composition, source, volume of the conventional unit cell [Å³]
"UB2 (AlB2 type, P6/mmm, Z = 1)", experimental, 34
"ScAlCu2 (Fm-3m, Z = 4)", experimental, 238
"PbO2 (P42/mnm, 6 atoms per cell, diffraction)", experimental, 83
"FeS2 (Pa-3, 12 atoms per cell, diffraction)", experimental, 159
"CsSbClF3 (I-42m, 48 atoms per cell, diffraction)", experimental, 1150
"PdAs2 (Pa-3, 12 atoms per cell)", experimental, 214
"HfMo2 (Fd-3m, Z = 8, diffraction)", experimental, 430
"SmCo2Ge2 (I4/mmm, 10 atoms per cell, powder X-ray diffraction)", experimental, 163
"RhY (CsCl type, Pm-3m, 2 atoms per cell, 298 K)", experimental, 40
"NaMn2O4 (Pnma, 28 atoms per cell, single crystal, single-crystal X-ray diffraction)", experimental, 282
"CN5S5O3F (P-1, Z = 2, diffraction)", experimental, 467
"KNO3 (R3m, hexagonal axes, Z = 3, 123 K, diffraction)", experimental, 226
"CrSe (B8_1, P63/mmc, Z = 2)", experimental, 72
"MoSi2 (C11b, I4/mmm, 6 atoms per cell)", experimental, 81
"SrCd2As2 (P-3m1, Z = 1)", experimental, 128
"La2Ru5B4 (Sr2Rh5B4-type orthorhombic, Fmmm, 44 atoms per cell, powder XRD)", experimental, 634
"FeB2Mo2 (P4/mbm, Z = 2, diffraction)", experimental, 106
"MgSiO3 (Pbca, 80 atoms per cell, diffraction)", experimental, 832
"Na2Cr2O7 (P-1, Z = 2, diffraction)", experimental, 329
"Bi2BaNb2O9 (Aurivillius, I4/mmm, Z = 2)", experimental, 396
"La5Ti4O15 (P-3c1, Z = 2, 293 K, diffraction)", experimental, 592
"C6H5O2N2Cl (P-1, 32 atoms per cell, 295 K, diffraction)", experimental, 354
"Ti2Co (cubic, Fd-3m, Z = 32)", experimental, 1440
"CaNiGeH (P4/nmm, Z = 2, powder diffraction)", experimental, 124
"C3H5N9 (P-1, Z = 2, 150 K, diffraction)", experimental, 337
"RbAgF3 (tetragonal distorted perovskite, I4/mcm, 20 atoms per cell)", experimental, 339
"Ti3GeC2 (P63/mmc, 12 atoms per cell, powder X-ray diffraction)", experimental, 147
"AlFeO3 (orthorhombic Pna2_1, Pna21, Z = 8, powder)", experimental, 394
"C7H9ClN4O (P-1, 44 atoms per cell, 298 K, diffraction)", experimental, 438
"LiZnSb (F-43m, Z = 4, powder)", experimental, 242
"BeSe (sphalerite, F-43m, Z = 4, 298 K)", experimental, 136
"RbInMo2O8 (Pnma, 48 atoms per cell, diffraction)", experimental, 786